Th2InGa2 (P4/mbm) was studied in r2SCAN, where its cell volume per atom equals 24.9 Å^3/atom. BaTaWO6 (F-43m) was studied in r2SCAN, where its cell volume per atom equals 13.7 Å^3/atom. Li3Tl (Fm-3m) was studied in PBE, where its cell volume per atom equals 18.6 Å^3/atom. Measurements on it find a volume of 18.55 Å³/atom (diffraction). Within PBEsol, LaLuAl2O6 (Imm2) is found to have a cell volume per atom of 10.4 Å^3/atom. tetragonal strontium hafnate (I4/mcm) (-2.4% biaxial strain parallel to (001)) was studied in PET-MAD-S 1.6+D3(BJ) (machine-learned potential), where its cell volume per atom equals 13.1 Å^3/atom. BaAg2Se2 (I4_1/amd) was studied in r²SCAN+rVV10, where its cell volume per atom equals 28.8 Å^3/atom. Li4BeTeBr4 (P3m1) was studied in r2SCAN, where its cell volume per atom equals 24.4 Å^3/atom. Within r2SCAN, TaPt3 (P2_1/m) is found to have a cell volume per atom of 15.6 Å^3/atom. Experiment gives TaPt3 (P21/m) a volume of 15.35 Å³/atom (diffraction).